DFT results

compound & space group & system & method & result & measured \\
\hline
Au$_{5}$Ir$_{2}$Ba$_{12}$ & #12 & - & r2SCAN & minimum Ba–Ir interatomic distance 2.97 Å; minimum Ba–Au interatomic distance 3.21 Å & - \\
GaAlIn2Se6 & No. 1 & - & r2SCANh & calculated smallest direct gap 2.023 eV & - \\
Pd$_{2}$LaCaGe$_{4}$ & #38 & - & r2SCAN & C11 124 GPa; C12 55.4 GPa; C13 90.4 GPa; C22 112 GPa; C23 65.7 GPa; C33 138 GPa & - \\
Y3Au2Al & P4/mmm & - & r2SCAN & minimum Y–Au interatomic distance 3.06 Å; minimum Y–Al interatomic distance 3.14 Å & - \\
MnCdBr$_{4}$ & #166 & - & r2SCAN+U+rVV10 & conduction-band effective mass 0.33 m0 & - \\
Pd$_{3}$Mn & #194 & neutral palladium antisite on the manganese site, Pd-rich limit, 24-atom supercell & PBEsol & energy of formation -0.01 eV & - \\
YMnSi & Pnma & - & r2SCAN & largest atomic magnetic moment 3.65 μ_B; saturation magnetic polarisation J$_{s}$ 0.00 T; magnitude of the spin polarisation P at the Fermi energy 0.00 %; E(lowest non-FM order) − E(FM) -119 meV per magnetic atom & - \\
YNi2B2 & Fddd & - & r2SCAN & maximum first-shell Y–neighbour separation r$_{max}$ 3.556 Å & - \\
Ti4C2SeS & P-6m2 & - & r2SCAN & small-sphere absorption in water over the 400–700 nm range 18 μm²/μm³; small-sphere absorption in water over the 700–1350 nm range 6.5 μm²/μm³ & - \\
Ti$_{3}$C$_{2}$ MXene & #194 & - & r2SCAN & minimum Ti–C interatomic distance 2.06 Å & - \\
zircon-type cerium(IV) orthosilicate & - & - & r2SCAN & rigidity modulus 61.7 GPa; Young's modulus (Y) 165 GPa; Poisson's coefficient ν 0.34; crystal density 5.06 g/cm³; hydrostatic bulk modulus 163 GPa; universal elastic anisotropy (A$_{U}$) 2.5 & bulk modulus = 171 GPa (zircon, powder, 300 K, high-pressure synchrotron XRD) \\
Er3O2F5 & Pnma & - & r2SCAN & C44 33.6 GPa; C55 82.0 GPa; C66 57.4 GPa & - \\